{"formula": "orthorhombic Hf2Ag3B3", "sg": "Cmcm", "xc": "r²SCAN", "formation energy per atom [eV atom⁻¹]": -0.6}
{"formula": "orthorhombic ScHfGe2", "sg": "Amm2", "case": "(1 0 0) facet, terminated by ScGe over HfGe and, on the other side, terminated by HfGe over ScGe", "xc": "r²SCAN", "average surface energy [J m⁻²]": 1.43, "average of the principal surface stresses (mean of both faces, tension positive) [N/m]": 1.9}
{"formula": "monoclinic CdAlSiN3", "sg": "P2_1", "case": "under biaxial strain of +3% in the (100) plane", "xc": "HSEsol", "cell volume per atom [Å³ per atom]": 12}
{"formula": "Mg2CuAlSe4", "sg": "I-42m", "xc": "AM05", "lowest zone-center optical phonon frequency (negative if imaginary) [cm-1]": 63.29}
{"formula": "orthorhombic Cu2AuZn3", "sg": "Cmmm", "xc": "r²SCAN", "copper 3d occupation number per atom": 9.8, "centre of gravity of the occupied Cu 3d states with respect to the Fermi energy [eV]": -3.27, "gold 5d occupation number per atom": 9.8, "centre of gravity of the occupied Au 5d states with respect to the Fermi energy [eV]": -5.51, "zinc 3d occupation number per atom": 10, "centre of gravity of the occupied Zn 3d states with respect to the Fermi energy [eV]": -7.86}
{"formula": "CsZnBiF6", "sg": "P312", "xc": "PBEsol", "calculated VBM–CBM gap [eV]": 4.5}
{"formula": "monoclinic Sc6Si2SbSe3", "sg": "C2/m", "xc": "r²SCAN", "scandium 3d density of states at the Fermi energy per eV per scandium atom": 0.35, "silicon 3p density of states at the Fermi energy per eV per silicon atom": 0.083, "antimony 5s density of states at the Fermi energy per eV per antimony atom": 0.001, "antimony 5p density of states at the Fermi energy per eV per antimony atom": 0.083, "selenium 4p density of states at the Fermi energy per eV per selenium atom": 0.042}
{"formula": "orthorhombic Sc2InSe4", "sg": "Cmcm", "xc": "r²SCAN", "remark": "without LO-TO splitting", "highest Γ-point phonon frequency [cm-1]": 270}
{"formula": "tetragonal MoCrIr6", "sg": "P4/mmm", "xc": "r²SCAN", "ε2^inter(3 eV)": 31, "ε2^inter(5 eV)": 8.8}
{"formula": "Sc2InGaS6", "sg": "Pm", "xc": "optB88-vdW", "remark": "doubtful", "CBM effective mass [m_e]": 0.91}
{"formula": "monoclinic RbRhNpS3", "sg": "P2_1/m", "xc": "r2SCAN+rVV10", "centre of gravity of the occupied Np 5f states with respect to the Fermi energy [eV]": -0.91, "sulfur 3p occupation number per atom": 4.5, "centre of gravity of the occupied S 3p states with respect to the Fermi energy [eV]": -3.50}
{"formula": "orthorhombic AgGaTeSe", "sg": "I2_12_12_1", "case": "holes", "xc": "HSE06 + spin-orbit coupling", "Seebeck coefficient S at T = 300 K and doping concentration 1e+18 cm⁻³ [uV/K]": 403, "Seebeck coefficient S at T = 300 K and doping concentration 1e+19 cm⁻³ [uV/K]": 230, "Seebeck coefficient S at T = 300 K and doping concentration 1e+20 cm⁻³ [uV/K]": 115, "Seebeck coefficient S at T = 300 K and doping concentration 1e+21 cm⁻³ [uV/K]": 41}
{"formula": "cubic ordered Mg0.25Zn0.75S", "sg": "P-43m", "xc": "r²SCAN", "magnetization M [μ_B/atom]": 0.0}
{"formula": "tetragonal NiCu2Zn", "sg": "I-4m2", "xc": "r²SCAN", "⟨V_Bader⟩(Ni) [Å^3]": 11.9, "⟨V_Bader⟩(Cu) [Å^3]": 11.5, "⟨V_Bader⟩(Zn) [Å^3]": 11.2}
{"formula": "kyanite (Al2SiO5)", "sg": "P-1", "case": "-0.8% uniaxial strain along [100]", "xc": "r²SCAN", "CBM effective mass [m_e]": 0.42}
{"formula": "K4GeO4", "sg": "P21/c", "xc": "r²SCAN", "cell volume per atom [Å³ per atom]": 18, "experimental value": "volume = 18.23 Å³/atom (diffraction)"}